Calculated properties

According to r²SCAN+D4, ordered Mg0.5Zn0.5S0.5Se0.5 in P-4m2 (+2% biaxial strain in the (001) plane) (remark: without LO-TO splitting) has a top zone-centre optical mode of 375 cm⁻¹.

At the r²SCAN level, ScAuSi in P-6m2 (remark: without LO-TO splitting) shows a top zone-centre optical mode of 323 cm⁻¹.

According to HSE06, V2PtSi2 in Immm (remark: without LO-TO splitting) has a top zone-centre optical mode of 539 cm⁻¹.

At the GGA-PBEsol level, TiTaNbIr in F-43m (-1% biaxial strain in the (001) plane) (remark: without LO-TO splitting) shows a top zone-centre optical mode of 268 cm⁻¹.

According to r²SCAN+rVV10, Dy3NTe3 in P2_1/c (remark: without LO-TO splitting) has a top zone-centre optical mode of 572 cm⁻¹.

At the r²SCAN level, Ga2Al3As5 in Cm (-2.4% uniaxial strain along [100]) (remark: without LO-TO splitting) shows a top zone-centre optical mode of 379 cm⁻¹.

According to r²SCAN, ScInGaAl in Pmmm (remark: without LO-TO splitting) has a top zone-centre optical mode of 286 cm⁻¹.

According to HSE06, orthorhombic WSnO4 (remark: without LO-TO splitting) has a top zone-centre optical mode of 1000 cm⁻¹. In experiments on it, the highest zone-centre phonon is 778 cm⁻¹ (powder, micro-Raman spectroscopy).

At the PET-OMat-S (machine-learned potential) level, Zr6MnSn2 in P-62m (remark: without LO-TO splitting) shows a top zone-centre optical mode of 214 cm⁻¹.

According to HSE06, Sr2MgSb2 in Cmc2_1 (-2.4% uniaxial strain along [001], other dimensions held) (remark: without LO-TO splitting) has a top zone-centre optical mode of 257 cm⁻¹.

According to HSE06, Ir2PdGa3 in P4/mmm (+4.5% shear strain between [100] and [001]) (remark: without LO-TO splitting) has a top zone-centre optical mode of 257 cm⁻¹.

According to r²SCAN, HfSiO4 in P4/nbm (remark: without LO-TO splitting) has a top zone-centre optical mode of 920 cm⁻¹. Experiment gives HfSiO4 (I41/amd) a highest zone-centre phonon of 1022 cm⁻¹ (powder, Raman spectroscopy).

At the PET-OMat-S (machine-learned potential) level, Pb5C4Ge in I-4m2 (-0.5% biaxial strain in the (001) plane) (remark: without LO-TO splitting) shows a top zone-centre optical mode of 494 cm⁻¹.

According to GGA-PBEsol, PdCoSn6 in R-3 (remark: without LO-TO splitting) has a top zone-centre optical mode of 245 cm⁻¹.

At the WC level, Li4Cl3Br in Pm-3m (-1.2% biaxial strain in the (001) plane) (remark: without LO-TO splitting) shows a top zone-centre optical mode of 342 cm⁻¹.

According to r²SCAN, fluorite CaF2 (+3.38% shear strain between [110] and [001]) (remark: without LO-TO splitting) has a top zone-centre optical mode of 331 cm⁻¹. When unstrained CaF2 (fluorite, Fm-3m) is measured, the highest zone-centre phonon is 320 cm⁻¹ (Raman spectroscopy).

At the r²SCAN level, ordered Mg0.75Cd0.125Zn0.125O in P4/mmm (remark: without LO-TO splitting) shows a top zone-centre optical mode of 629 cm⁻¹.

At the r²SCAN level, ZnWN2 in P63mc (remark: without LO-TO splitting) shows a top zone-centre optical mode of 873 cm⁻¹.

According to SevenNet-0 (machine-learned potential), PtCu2Te6 in P-31m (remark: without LO-TO splitting) has a top zone-centre optical mode of 143 cm⁻¹.

According to MACE-MPA-0 (machine-learned potential), ordered Hf0.5Zr0.5Cu2 in F-43m (remark: without LO-TO splitting) has a top zone-centre optical mode of 263 cm⁻¹.

At the MACE-MPA-0+D3(BJ) (machine-learned potential) level, Cd3Zn3S4Se2 in C2/m (remark: without LO-TO splitting) shows a top zone-centre optical mode of 264 cm⁻¹.

At the HSE06 level, MgGaAlO4 in Imma (on the lattice of MgInAlO4) (remark: without LO-TO splitting) shows a top zone-centre optical mode of 650 cm⁻¹.

According to r²SCAN, Nb2O3 in R-3 (remark: without LO-TO splitting) has a top zone-centre optical mode of 717 cm⁻¹.

At the rev-vdW-DF2 level, P2Te3 in C2/m (remark: doubtful: it relaxed to a cell whose proportions differ from the given one's by over 8%; without LO-TO splitting) shows a top zone-centre optical mode of 288 cm⁻¹.